HSE06 gives TiZrO<sub>4</sub> in C2/m a computed energy gap of 4.71 eV. Experiment gives TiZrO4 (alloy, Pbcn) a band gap of 3.65 eV (diffuse reflectance at room temperature). r2SCAN+rVV10 predicts that C<sub>14</sub>H<sub>6</sub>S<sub>4</sub> in C2/c has an energy spacing of the two uppermost valence bands of 0.00 eV. r2SCAN+U+rVV10 predicts that LiCoBr<sub>3</sub> in Ama2 has a conduction-band mass along the layers of 7.3 m_e, an electron effective mass m<sub>n</sub>* (density of states) of 8.6 m_e, a conduction-band effective DOS at room temperature of 6.3e+20 per cm³, a spacing of the two lowest conduction bands in the spin channel of the CBM of 0.00 eV, an effective mass (holes) of 2.3 m_e and an in-plane hole mass of 1.6 m_e. HSE06+BSE predicts that Li5SbO5 in C2/m has an E<sub>b</sub> (lowest direct exciton) of 1.143 eV and a n(589 nm) with excitonic effects of 1.852. r²SCAN gives Tb<sub>2</sub>Al<sub>3</sub>Si<sub>2</sub> in C2/m a 46 component of the elastic stiffness tensor in Voigt notation of 1.1 GPa. r²SCAN predicts that V<sub>10</sub>Si<sub>6</sub>B in P-31m has a free-carrier plasma frequency of 2.67 eV, an RMS Fermi velocity of 2.42 ×10⁵ m/s, a resistivity–mean free path product (ρλ) of 17.6 ×10⁻¹⁶ Ω m², a lowest free-carrier plasma energy of 2.49 eV, a maximum Drude plasma frequency of 2.76 eV and a ρλ product along the best axis of 16.8 ×10⁻¹⁶ Ω m². r²SCAN gives ZnAlAsS in R3m ((10-10) biaxial strain, ε = +3%) a minimum optical phonon frequency ω<sub>min</sub> at the Γ point (imaginary modes negative) of 76.80 cm-1, an ε<sub>∞</sub> (isotropic average) of 6.856 and a long-wavelength index of refraction (isotropic average) of 2.618. r2SCAN+U predicts that Ti<sub>4</sub>O<sub>7</sub> in P1 has an E above hull of 4 meV per atom and a calculated density of 4.26 g/cc. In the lab, Ti4O7 (triclinic, P-1) shows a density of 4.32 g/cm³ (X-ray density). r2SCANh gives CsYO<sub>2</sub> in P6<sub>3</sub>/mmc a static dielectric constant κ of 15.5. HISS predicts that the neutral Au<sub>Ga</sub> defect (site 1 of 2) in V<sub>12</sub>AuGa<sub>3</sub> in Pmmm (simulation box of 32 atoms) has an average DOS within approximately ±0.4 eV of the Fermi level of 0.682 states/eV per atom. r²SCAN gives CuInGeS4 in I-4 (at 600 K) a lattice thermal conductivity along the a axis of 2.8 W/(m·K), a κ<sub>L</sub> along b of 2.8 W/(m·K) and a LTC along the c-axis of 4.4 W/(m·K). r2SCAN+rVV10 predicts that GaSiAsSe in P3m1 (at 300 K) has a median group velocity of heat-carrying phonons along the direction of lowest thermal conductivity of 1.1 km/s and a median lifetime of heat-carrying phonons along the direction of lowest thermal conductivity of 94 ps. r²SCAN predicts that a (001) thin film of Pt<sub>3</sub>AgCu<sub>8</sub> (film thickness ~13 Å, {111}-oriented with respect to the parent cubic axes, Ni in place of the outermost Cu) (remark: doubtful: the cells may differ in a second way, such as a distortion that only some of them made, so their differences needn't come from the stated change) has an electron work function of 4.89 eV. the RPA on a second structure type (on r2SCAN's orbitals) predicts that zinc blende LiI (type: rock salt) has a RPA total energy of the NaCl-type polymorph relative to this structure of 11 meV per atom and an unsigned energy difference vs. the rock salt polymorph (RPA) of 11 meV per atom. LDA gives a two-dimensional structure of AcSbOSe<sub>2</sub> in P4/nmm (2L) an energy of cleavage of 0.45 J m⁻². HSE06 gives TiTa6C3S6 in C2/m a computed energy gap of 0.00 eV. r²SCAN gives LuMn4Si3 in Cmcm a formation energy per atom of -0.42 eV per atom. r²SCAN predicts that jacutingaite (HgPt<sub>2</sub>Se<sub>3</sub>) has a bare conduction-electron plasma energy E<sub>p</sub> of 1.72 eV, a lowest principal unscreened plasma frequency of 1.35 eV, a solar energy absorption of an opaque layer of 51 %, a VLT (10 nm film) of 25 % and an average interband contribution to Im(ε) in the 800–2500 nm range of 24. r²SCAN predicts that Pt5SnGe in P4/mmm (remark: metallic, and in good metals electrons carry most of the heat) has a B/G of 2.95, a longitudinal wave speed c<sub>L</sub> of 4.29 km/s, a v<sub>t</sub> of 2.07 km/s, a mean sound velocity v<sub>m</sub> of 2.33 km/s, a Debye temperature (Θ<sub>D</sub>) of 273 K and a minimum phonon thermal conductivity of 0.73 W/(m·K). r2SCAN+rVV10 and r2SCAN predicts that AlCl3 in No. 12 has a frequency of the strongest IR mode of 321 cm-1, an IR intensity of the most intense mode of 426 km/mol, a total intensity of the IR-active modes of 1192 km/mol and a highest polar LO phonon frequency of 496 cm-1. r2SCAN+rVV10 gives BaAg<sub>2</sub>SnTe<sub>3</sub>S in P1 an average partial charge on silver by Bader partitioning of 0.20 e, an average partial charge on barium by Bader partitioning of 1.47 e, an average partial charge on tin by Bader partitioning of 1.00 e, an average partial charge on tellurium by Bader partitioning of -0.63 e and an average partial charge on sulfur by Bader partitioning of -0.96 e. Boltzmann equation in the hybrid HSE06 gives NaSi<sub>2</sub>P<sub>3</sub> in Cmc2<sub>1</sub> (temperature: 300) an average lattice thermal conductivity at room temperature from the Boltzmann transport equation (HSE06) of 4.72 W/(m·K), a κ<sub>L</sub> along the lowest-κ direction at room temperature (HSE06, BTE) of 3.87 W/(m·K), a κ<sub>L</sub> anisotropy (max/min) at room temperature from the HSE06 phonon BTE of 1.44, an average phonon linewidth as a percentage of frequency at room temperature from a BTE calculation at the HSE06 level of 2.45 % and a coherence (tunnelling) conductivity normalised to total κ<sub>L</sub> at room temperature (HSE06 + BTE) of 6.25 %. r²SCAN gives Rh<sub>2</sub>PtCu in R3m a DOS at E<sub>F</sub> of 1.25 per eV per atom. r2SCAN+D3(BJ) gives InGaAlSb<sub>3</sub> in P3m1 a formation energy per atom of -0.20 eV per atom. r²SCAN gives Eu<sub>3</sub>U<sub>2</sub>O<sub>10</sub> in C2/m a net magnetization of 1.12 T and a spin polarization at E<sub>F</sub> of 100 %. r²SCAN predicts that Mg<sub>30</sub>CdZnO<sub>32</sub> in P4/mmm has a square root of the per-axis mean-square displacement (MSD) of Mg at 298 K of 0.064 angstrom, a square root of the per-axis mean-square displacement (MSD) of Cd at 298 K of 0.058 angstrom, a square root of the per-axis mean-square displacement (MSD) of Zn at 298 K of 0.067 angstrom and a square root of the per-axis mean-square displacement (MSD) of O at 298 K of 0.064 angstrom. r2SCAN+U+rVV10 predicts that FeNpBr<sub>6</sub> in P-31m has a cell volume per atom of 31.7 A^3/atom. r2SCAN+rVV10 gives NaAcCl4 in I41/amd a cell volume per atom of 27.6 A^3/atom. r²SCAN predicts that Gd<sub>2</sub>RuB<sub>6</sub> in Pbam has a ρλ along the worst axis of 125 ×10⁻¹⁶ Ω m² and a spin polarisation of the current of 49 %. r²SCAN predicts that Pd<sub>2</sub>AuZn<sub>9</sub> in P4/mmm has a reflectivity (450 nm) of 65 %, a reflectivity (550 nm) of 69 %, a reflectivity (633 nm) of 72 % and a reflectivity (650 nm) of 73 %. r2SCAN with HSE06 band edges gives the V<sub>Ta</sub> defect in Ta<sub>2</sub>FePtSn<sub>2</sub> in I-42d a number of unpaired spins in charge state 0 of 3, a number of unpaired spins in charge state -2 of 3 and a number of unpaired spins in charge state -3 of 2. r²SCAN gives KAsO<sub>3</sub> in P2<sub>1</sub>2<sub>1</sub>2<sub>1</sub> a 11 component of the elastic stiffness tensor in Voigt notation of 62.3 GPa, a 12 component of the elastic stiffness tensor in Voigt notation of 17.1 GPa, a 13 component of the elastic stiffness tensor in Voigt notation of 12.1 GPa, a 22 component of the elastic stiffness tensor in Voigt notation of 41.0 GPa, a 23 component of the elastic stiffness tensor in Voigt notation of 10.2 GPa and a 33 component of the elastic stiffness tensor in Voigt notation of 34.3 GPa.